Computed values

We ran DFT (PBEsol) on wurtzite CdS and found that its elastic stiffness constant C33 is 95.47 GPa, its elastic stiffness constant C44 is 15.03 GPa, its Voigt-Reuss-Hill Poisson ratio ν_VRH is 0.371, its aggregate compressional wave velocity VP is 4.186 km/s, its transverse elastic wave velocity in the polycrystal is 1.893 km/s and its θD from the mean sound velocity is 217.9 K. As measured, it has a C33 of 93.7 GPa (wurtzite), a C44 of 14.58 GPa (B4 (α-ZnS type), 300 K), a Poisson's ratio of 0.38 (hexagonal, polycrystal, 293 K), a longitudinal speed of sound of 4.25 km/s (single crystal, low temperature, resonant Brillouin scattering), a transverse speed of sound of 1.84 km/s (wurtzite) and a Debye temperature of 215 K (wurtzite, calorimetric, low-temperature limit).

We ran DFT (PBEsol) on GaAlSb2 (P-4m2) and found that its elastic stiffness constant C33 is 80.73 GPa, its elastic stiffness constant C44 is 37.87 GPa, its Voigt-Reuss-Hill Poisson ratio ν_VRH is 0.262, its Vickers hardness (empirical model) is 4.529 GPa, its aggregate compressional wave velocity VP is 4.367 km/s and its transverse elastic wave velocity in the polycrystal is 2.480 km/s. Experiment gives Al0.5Ga0.5Sb (alloy, F-43m) a Knoop hardness of 335 kgf/mm² (polycrystal).

When Sc2InN3 (#164) is calculated with DFT (PBEsol), the elastic stiffness constant C33 is 381.1 GPa, the elastic stiffness constant C44 is 104.8 GPa, the Voigt-Reuss-Hill Poisson ratio ν_VRH is 0.239, the aggregate compressional wave velocity VP is 7.942 km/s, the transverse elastic wave velocity in the polycrystal is 4.653 km/s and the θD from the mean sound velocity is 675.9 K.

We ran DFT (PBEsol) on CdInGaTe4 (#82) and found that its elastic stiffness constant C33 is 42.90 GPa, its elastic stiffness constant C44 is 21.60 GPa, its Γ-point frequency of the computational cell's topmost phonon branch is 211.0 cm^-1, its excess enthalpy over a mechanical mixture of I-4 CdIn2Te4 and I-4 CdGa2Te4 is -3.549 meV atom⁻¹, its Voigt-Reuss-Hill Poisson ratio ν_VRH is 0.264 and its aggregate compressional wave velocity VP is 2.958 km/s.

We ran DFT (PBEsol) on Cd2ZnS3 (I-4m2) and found that its elastic stiffness constant C33 is 86.27 GPa, its elastic stiffness constant C44 is 29.81 GPa, its Voigt-Reuss-Hill Poisson ratio ν_VRH is 0.356, its aggregate compressional wave velocity VP is 4.499 km/s, its transverse elastic wave velocity in the polycrystal is 2.130 km/s and its θD from the mean sound velocity is 251.5 K.

We ran r2SCAN meta-GGA on AlB2-type ZrB2 and found that its elastic stiffness constant C33 is 443.1 GPa, its elastic stiffness constant C44 is 256.3 GPa, its Drude plasma energy ħω_p averaged over directions is 4.466 eV, its in-plane Drude plasma frequency is 4.528 eV, its Drude ħω_p (c-axis component) is 4.341 eV and its product of resistivity and electron mean free path, averaged over directions is 23.80 10⁻¹⁶ Ω m². In experiments on it, the C33 is 436 GPa (single crystal, 300 K, rectangular parallelepiped resonance) and the C44 is 247.5 GPa (single crystal, 300 K).

We ran DFT (PBEsol) on TiTa2NbC4 (#119) and found that its elastic stiffness constant C33 is 708.7 GPa, its elastic stiffness constant C44 is 189.8 GPa, its Voigt-Reuss-Hill Poisson ratio ν_VRH is 0.213, its aggregate compressional wave velocity VP is 7.654 km/s, its transverse elastic wave velocity in the polycrystal is 4.620 km/s and its θD from the mean sound velocity is 689.7 K.

We ran DFT (PBEsol) on ScGaN2 (P3m1) (-3% biaxial strain in the (0001) plane) and found that its elastic stiffness constant C33 is 267.6 GPa, its elastic stiffness constant C44 is 34.07 GPa, its elastic strain energy is 18.83 meV atom⁻¹, its mean in-plane normal stress in the tension-positive convention is -8.201 GPa, its Voigt-Reuss-Hill Poisson ratio ν_VRH is 0.363 and its aggregate compressional wave velocity VP is 7.281 km/s.

We ran DFT (PBEsol) on TiZr2N3 (I4/mmm) and found that its elastic stiffness constant C33 is 549.5 GPa, its elastic stiffness constant C44 is 130.3 GPa, its Voigt-Reuss-Hill Poisson ratio ν_VRH is 0.243, its aggregate compressional wave velocity VP is 8.478 km/s, its transverse elastic wave velocity in the polycrystal is 4.939 km/s and its θD from the mean sound velocity is 731.1 K.

We ran DFT (PBEsol) on Al2AsSb (P-4m2) (+1% biaxial strain in the (001) plane) and found that its elastic stiffness constant C33 is 86.20 GPa, its elastic stiffness constant C44 is 42.79 GPa, its elastic strain energy is 1.452 meV atom⁻¹, its mean in-plane normal stress in the tension-positive convention is 0.895 GPa, its Voigt-Reuss-Hill Poisson ratio ν_VRH is 0.262 and its aggregate compressional wave velocity VP is 5.101 km/s.

We ran DFT (PBEsol) on LuCu2Si2 (#139) and found that its elastic stiffness constant C33 is 231.2 GPa, its elastic stiffness constant C44 is 92.70 GPa, its Voigt-Reuss-Hill Poisson ratio ν_VRH is 0.259, its aggregate compressional wave velocity VP is 5.373 km/s, its transverse elastic wave velocity in the polycrystal is 3.064 km/s and its θD from the mean sound velocity is 412.7 K. Experiment gives LuCu2Si2 (I4/mmm) a Debye temperature of 376 K (polycrystal, calorimetric, from low-temperature T^3 term, low-temperature specific heat).

We ran DFT (PBEsol) on defect chalcopyrite HgGa2Te4 (I-4) and found that its elastic stiffness constant C33 is 47.69 GPa, its elastic stiffness constant C44 is 25.39 GPa, its Voigt-Reuss-Hill Poisson ratio ν_VRH is 0.260, its aggregate compressional wave velocity VP is 2.909 km/s, its transverse elastic wave velocity in the polycrystal is 1.657 km/s and its θD from the mean sound velocity is 174.0 K.